We ran r2SCAN meta-GGA on the (0 0 1) face of orthorhombic MgScNi (Cmcm) (9.4 Å thick) and found that its surface energy per unit area is 1.4 J m⁻².

We ran r2SCAN meta-GGA on tetragonal LaMgMnSi₂ (I4̄m2) and found that its Im ε_inter at ħω = 3 eV is 14 and its Im ε_inter at ħω = 5 eV is 9.0.

We ran r2SCAN meta-GGA on TbPd2Ge (Pnma) and found that its E_f is -1.0 eV atom⁻¹.

When rhombohedral Tl₃(B₁₂H₁₂)Cl (R3̄m) is calculated with r2SCAN shifted to the HSE06 gap + spin-orbit coupling, the refractive index in the long-wavelength limit is 2.03, the clamped-ion dielectric permittivity ε(∞) is 4.14, the index of refraction at 589 nm is 2.09, the long-wavelength Δn is 0.012, the refractive-index anisotropy at 589 nm is 0.014 and the Abbe number is 24.

We ran a learned potential on melt-quenched amorphous Ga₅Ge₁₂Se₇₄Si₉ and found that its density ρ is 3.807 g/cm^3, its number of atoms per unit volume is 31.335 atoms/nm³ and its mean coordination number is 2.536.

When tetragonal CoTa₂O₆ (P4₂/mnm) is calculated with HSE06 hybrid DFT, the calculated lowest direct bandgap is 3.97 eV and the calculated E_gap with SO coupling is 3.93 eV. In the lab, it shows a band gap of 3.22 eV (trirutile, powder, UV-Vis diffuse reflectance).

We ran RS-DDH on hexagonal RbBeSb (P6₃/mmc) and found that its calculated VBM–CBM gap is 1.3 eV.

When rhombohedral Sr₃WO₆ (R3̄) is calculated with r2SCAN meta-GGA, the stiffness coefficient c15 is 7.1 GPa.

We ran HSE06 hybrid DFT on Cu at the Pt position (site 2 of 4) in trigonal CaY₃Pt₈ (P3m1) (site fraction 1/24) and found that its substitution energy is 0.7 eV.

We ran r2SCAN+rVV10 on monoclinic HgGaAlTe₂Se₂ (C2) and found that its principal EFG component Vzz at the Ga site is 1.32 ×10²¹ V/m², its quadrupole asymmetry parameter for gallium is 0.62, its magnitude of the Ga quadrupole coupling constant is 5.45 MHz, its Ga NQR frequency ν_NQR (highest line) is 2.89 MHz, its principal EFG component Vzz at the Al site is -0.75 ×10²¹ V/m² and its quadrupole asymmetry parameter for aluminum is 0.96.

When n-type conduction in dolomite-type BaTi(BO₃)₂ (R3̄) is calculated with HSE06 + spin-orbit coupling, the absolute Seebeck coefficient S(T = 900 K) at doping level N = 1e+18 cm⁻³ is -777 uV/K, the absolute Seebeck coefficient S(T = 900 K) at doping level N = 1e+19 cm⁻³ is -579 uV/K, the absolute Seebeck coefficient S(T = 900 K) at doping level N = 1e+20 cm⁻³ is -381 uV/K and the absolute Seebeck coefficient S(T = 900 K) at doping level N = 1e+21 cm⁻³ is -193 uV/K.

We ran r2SCAN meta-GGA on MgNiPt4Ga2 (P4/mmm) and found that its magnitude of the Ni quadrupole coupling constant is 7.89 MHz and its Ni NQR frequency ν_NQR (highest line) is 3.94 MHz.